DFT results

crystal	space group	system	measured	theory	remark	calculated bandgap energy [eV]
B2GaIr5Zn2	P4/mbm	-	-	r2SCAN meta-GGA	-	0.0
LaNbO4	I4_1/a	uniaxial [001] strain of +3%, laterally clamped	unstrained LaNbO4 (monoclinic fergusonite, C2/c): band gap 4.35 eV (powder, UV-vis diffuse reflectance)	GW (G0W0 from HSE06)	-	6.6
Ba2H2Se	I4/mmm	-	-	r2SCAN meta-GGA	-	2.5
CuO5TaTi	P2_1	-	-	HSE06 hybrid DFT	-	2.5
Ba4O12ReScW	R3m	-	-	HSE06 hybrid DFT	-	3.3
RbNa5As2	Immm	-1% biaxial strain in the (010) plane	-	PBE0	-	0.9
SeSn3Te3Zn	Amm2	-	-	HSE06 hybrid DFT	-	0.2
Ca3N3V	Cmcm	-	-	optB88-vdW	-	0.8
O6Sr3Te	P2_1/c	-	-	HSE06 hybrid DFT	-	5.2
chalcopyrite ZnSiAs2	I-42d	-	band gap 1.7 eV (chalcopyrite, 300 K, direct)	HSE06 hybrid DFT	-	1.8
C2NNbW2	Amm2	-	-	optPBE-vdW	-	0.0
Ba2Bi5Ga	I4mm	-	-	r²SCAN+rVV10	-	0.0
CsF6O6Sc3Se2	P-3m1	-	-	HSE06 hybrid DFT	-	6.0
YAlGeO5	Pbam	+4.5% biaxial strain in the (010) plane	-	HSE06 hybrid DFT	-	5.5
Ba4ScIr3O12	R-3m	-	-	HSE06 hybrid DFT	-	0.9
H7Rb3Si	P4/mbm	cell parameters taken from K3SiH7	-	HSE06@PBE	-	3.9
Ca2HoMoO6	P2_1/c	-	-	HSE06 hybrid DFT	4f levels left out	1.4
DyPPt	P-6m2	-	-	HSE06 hybrid DFT	4f levels left out	0.0
BaB2PbO6	R-3	+2% biaxial strain in the (10-10) plane	-	SCAN	-	2.2
AlCa3P3	Pnma	-	-	HSE06 hybrid DFT	-	1.6
S2V	P6_3/mmc	-	-	HSE06+D3	-	0.6
Sr2ZnNAs	P21/m	(010) surface, 4.0 Å film	-	HSE06 hybrid DFT	-	1.4
Cu3LaS3	R-3	-	-	HSE06 hybrid DFT	-	2.0
N2OSrZr2	P-3m1	-	-	r2SCAN meta-GGA	-	0.0